First-principles data

## Cs3Tm3NpS8 [R-3m]
r2SCAN+rVV10 results
remark: 4f levels left out
theoretical minimum direct energy gap: 1.62 eV

## rhombohedral BiFeO3
GW (G₀W₀@r2SCAN) results
theoretical minimum direct energy gap: 2.92 eV
QP weight at the VBM: 0.72
Z_CBM: 0.64

## RbK3Cd2Pb2 [Pm]
HSE06 results
theoretical minimum direct energy gap: 0.52 eV
theoretical E_gap with SO coupling: 0.36 eV
theoretical Eg^dir (with SOC): 0.64 eV

## NaAs4O6At [P6/mmm]
HSE06 results
theoretical minimum direct energy gap: 3.77 eV
theoretical E_gap with SO coupling: 3.04 eV
theoretical Eg^dir (with SOC): 3.49 eV

## MgS [F-43m]
HSE06 results
theoretical minimum direct energy gap: 4.52 eV

## Si-wadeite (K2Si4O9)
HSE06 results
theoretical minimum direct energy gap: 6.97 eV

## K2SiH2F4 [C2/m]
HSE06 results
theoretical minimum direct energy gap: 8.19 eV
theoretical E_gap with SO coupling: 8.19 eV

## Cs2Hg3Br8 [Cm]
r2SCAN+rVV10 results
theoretical minimum direct energy gap: 2.36 eV
theoretical E_gap with SO coupling: 2.24 eV

## LaWO4F [C2/m]
HSE06 results
theoretical minimum direct energy gap: 6.07 eV
theoretical E_gap with SO coupling: 5.97 eV
theoretical Eg^dir (with SOC): 6.06 eV

## K3MgNi2F9 [P-3m1]
HSE06 results
theoretical minimum direct energy gap: 6.47 eV

## BiCu2O2(AsO4) [Pnma]
HSE06 results
theoretical minimum direct energy gap: 3.59 eV
theoretical E_gap with SO coupling: 3.57 eV

## In3GaP4 [I-42m]
HSE06 results
theoretical minimum direct energy gap: 1.67 eV
experimental value: In0.75Ga0.25P (P63mc): band gap = 1.6 eV (nanostructure, 10 K, photoluminescence assigned to band-to-band emission)